DFT results

La2PtZn4Ge3 (space group P-4m2) by DFT (r2SCAN) → states at the Fermi level per eV per atom of its element (La 5d) 0.71, states at the Fermi level per eV per atom of its element (La 4f) 0.090, states at the Fermi level per eV per atom of its element (Pt 5d) 0.23, states at the Fermi level per eV per atom of its element (Zn 3d) 0.013, states at the Fermi level per eV per atom of its element (Ge 4s) 0.026, states at the Fermi level per eV per atom of its element (Ge 4p) 0.26
Zr3AuIn2 (space group P4/mmm), (001) surface, ending in Zr over In, Zr and Au by DFT (r2SCAN) → work function 4.24 eV
alpha-quartz silicon dioxide, lithium-sulfur pair (Li(i)–S(O)) by hybrid DFT (HSE06) (remark: the host may rearrange around S_O–Li_i(0); the host may rearrange around S_O–Li_i(-1)) → metastable transition level above valence band (0/-1) 5.43 eV, metastable transition level below conduction band (0/-1) 2.35 eV
NaSr4B3N6 (space group Im-3m) by DFT (r2SCAN) → nearest neighbours (B–N) 1.34 Å, nearest neighbours (Na–N) 2.43 Å, nearest neighbours (Sr–N) 2.72 Å
ScNi2B2 (space group C2/c) by DFT (r2SCAN) → resistivity times mean free path along worst axis 18.6 ×10⁻¹⁶ Ω m²
Mo4Ru6CoNi (space group Cm), -0.75% uniaxial strain along [001] by HISS → calculated band gap 0.00 eV
dipotassium tungstate (K2WO4) (space group I-42m) by MACE-MPA-0 (machine-learned potential) (remark: without LO-TO splitting) → top optical phonon 849 cm-1; vs lab value: K2WO4 (C2/m): highest zone-centre phonon = 927 cm⁻¹ (powder, Raman spectroscopy)
Cu2AuInS4 (space group I-42m) by DFT (r2SCAN) → field gradient Vzz (Cu) -0.77 ×10²¹ V/m², field gradient's asymmetry (Cu) 0.00, quadrupole coupling size (Cu) 4.11 MHz, highest NQR line (Cu) 2.05 MHz, field gradient Vzz (In) -4.78 ×10²¹ V/m², field gradient's asymmetry (In) 0.00
Y3Rh2 (space group R-3) by DFT (r2SCAN) → bulk modulus 80 GPa
CrSO4·3H2O (space group Cc) by r2SCAN+U and HSE06 → static permittivity 5.8
SrAgGe2 (space group Pnma) by DFT (r2SCAN) → resistivity times mean free path along worst axis 74.5 ×10⁻¹⁶ Ω m²
Ba3ThSe5S2 (space group Imm2), O on S's site by r2SCAN+rVV10 with HSE06 band edges (remark: further charges may be stable) → unpaired electrons (charge +1) 1, unpaired electrons (charge 0) 0.00
TaNiS3 (space group P21/m) by r2SCAN+rVV10 → shear modulus 26.6 GPa, Young's modulus 66.5 GPa, Poisson ratio 0.25, density 5.90 g/cm³, hydrostatic bulk modulus 35.1 GPa, universal anisotropy index 3.5
Ni4Pt3 (space group I4/mmm) by DFT (r2SCAN) → resistivity times mean free path along worst axis 11.3 ×10⁻¹⁶ Ω m², spin polarisation of current 38 %
Ni(PF6)2 (space group P-1) by r2SCAN+U+rVV10 → electron mass within layers 9.9 m_e, electron density of states mass 13 m_e, effective density of conduction states at 300 K 1.2e+21 per cm³, distance to the next conduction band of its spin 0.03 eV, distance to the conduction bottom of the other spin 2.11 eV, hole mass 17 m_e
RuSi2 (space group Cmce), (110) surface, ending in Si over Si and Si by DFT (r2SCAN) → surface energy 1.60 J/m2